Within DFT (r2SCAN), the (01-11) facet of trigonal Ba5 Fe4 K1 Mg1 O19 Rb1 W2 [P3m1] (remark: may be polar) is found to have a surface energy σ of 0.90 J/m².
Within r2SCAN+U, triclinic Cl8 Np1 Sn2 Tl1 [P-1] is found to have a magnetization M of 0.33 Bohr magnetons per atom.
Within r2SCAN+rVV10, LiPaAt6 [C2] is found to have a formation enthalpy of -0.86 eV atom⁻¹.
The point defect V_P in triclinic Ba1 P8 [P-1] (lattice site 2i, frac. coords [0.1, 0.38, 0.67]) was studied in r2SCAN with HSE06 band edges (remark: further charges may be stable), where its trap level E_t − E_v (+1/0) equals 0.45 eV, its trap depth E_c − E_t (+1/0) equals 0.99 eV, its trap level E_t − E_v (0/−1) equals 0.62 eV and its trap depth E_c − E_t (0/−1) equals 0.83 eV.
Within DFT (PBEsol), rhombohedral C2 Cr3 N5 Ti4 [R3m] (using the Hf4Cr3C2N5 cell parameters) is found to have a magnetization M of 0.45 Bohr magnetons per atom.
monoclinic B1 Eu1 Li1 O3 [C2/m] was studied in DFT (r2SCAN), where its principal EFG component V_zz at the Eu site equals 17.4 ×10²¹ V/m², its asymmetry parameter of the electric field gradient at Eu equals 0.39, its absolute value of the nuclear quadrupole coupling constant of europium equals 381 MHz, its maximum europium nuclear quadrupole resonance (NQR) frequency equals 111 MHz, its principal EFG component V_zz at the B site equals 2.52 ×10²¹ V/m² and its asymmetry parameter of the electric field gradient at B equals 0.01.
skutterudite RhSb3 was studied in DFT (r2SCAN), where its formation enthalpy equals -0.44 eV atom⁻¹. Measurements on it find a formation enthalpy of -135.2 kJ/mol (powder, high-temperature direct synthesis calorimetry).
orthorhombic Ba5 Ca1 Mg6 [Immm] was studied in DFT (r2SCAN), where its average net Bader charge per Ba atom equals 0.89 e, its average net Bader charge per Ca atom equals 1.20 e and its average net Bader charge per Mg atom equals -0.94 e.
Within hybrid DFT (HSE06), scheelite-type SmAsO4 (remark: 4f levels left out) is found to have a calculated direct band gap of 6.17 eV.
Within DFT (r2SCAN), orthorhombic In2 P4 Si1 Sn1 [Fmm2] (T = 600 K) (remark: metallic, and in good metals electrons carry most of the heat; the lattice part leaves out scattering by electrons, so may be too high) is found to have a κ_L along a of 4.1 W m⁻¹ K⁻¹, a phonon thermal conductivity along b of 3.9 W m⁻¹ K⁻¹ and a c-axis lattice thermal conductivity of 3.1 W m⁻¹ K⁻¹.
Within DFT (r2SCAN), hexagonal C2 P1 Sn1 Ti4 [P-6m2] is found to have a calculated bandgap energy of 0.00 eV.
Fe2P2O7 [P-1] was studied in r2SCAN+U, where its calculated direct band gap equals 3.54 eV.